PBEsol+D3 predicts that KSrHgSb (P-43m) (remark: doubtful: it includes the strain energy of another functional's geometry) has a ΔHf of -0.6 eV/atom. r²SCAN gives La6Au2Al (Immm) a ΔHf of -0.5 eV/atom. MACE-MPA-0+D3(BJ) (machine-learned potential) predicts that a sheet of MgSnSi2O6 has a ΔHf of -2.5 eV/atom. HSE06 gives Zr8Mo4O16(NO4)(PO4)7 (P1) a ΔHf of -2.6 eV/atom. r2SCAN+rVV10 predicts that Cs2NaAsBr6 (Fm-3m) has a ΔHf of -1.4 eV/atom. r²SCAN predicts that SrPd4Si2 (P42/mnm) has a ΔHf of -0.7 eV/atom. r²SCAN predicts that V3B4 (Immm) has a ΔHf of -0.9 eV/atom. In experiments on it, the formation enthalpy is -486.6 kJ/mol (298 K). r2SCAN+U gives BaCoP2O7 (P21/c) a ΔHf of -2.6 eV/atom. mBEEF gives CdRh2Al (Fm-3m) a ΔHf of -0.6 eV/atom. HSE06 predicts that Ba3Nb2TiO9 (P-3m1) has a ΔHf of -3.0 eV/atom. r2SCAN+rVV10 gives Ni2InSb3 (P2) (no spin) a ΔHf of -0.2 eV/atom. LDA gives ZrMn2Co2Cu (Imm2) (remark: not the ground state; doubtful: it includes the strain energy of another functional's geometry) a ΔHf of -0.1 eV/atom. r²SCAN predicts that Ta14WIr (Cmmm) has a ΔHf of -0.1 eV/atom. TM gives LaRhBC (P4/nmm) a ΔHf of -0.4 eV/atom. MS2 predicts that mercuric sulfate (Pmn21) has a ΔHf of -1.0 eV/atom. Experiment gives it a formation enthalpy of -707.5 kJ/mol (298 K). r²SCAN gives ScPt2Zn4 (P42/mnm) a ΔHf of -0.6 eV/atom. revPBE+D3 gives orpiment (arsenic trisulfide) a ΔHf of -0.2 eV/atom. When it is measured, the formation enthalpy is -92 kJ/mol (with the value derived for the crystal, at 298 K, by fluorine combustion calorimetry). r2SCAN+rVV10 gives KCu2TeCl8 (P-1) a ΔHf of -1.0 eV/atom. r2SCAN+rVV10 gives FeNi2Bi (I4/mmm) a ΔHf of 0.1 eV/atom. PBEsol gives Cd4MgZnSe5Te (Cm) a ΔHf of -0.6 eV/atom. r2SCANh predicts that Zn7Be24GeTe32 (R3m) has a ΔHf of -0.5 eV/atom. r2SCAN+rVV10 gives Cs3Y2US6 (C2/m) a ΔHf of -2.0 eV/atom. LDA predicts that Lu5In3 (P63/mcm) has a ΔHf of -0.4 eV/atom. r2SCAN+rVV10 predicts that C13H13ClN4O6 (P-1) has a ΔHf of -0.1 eV/atom.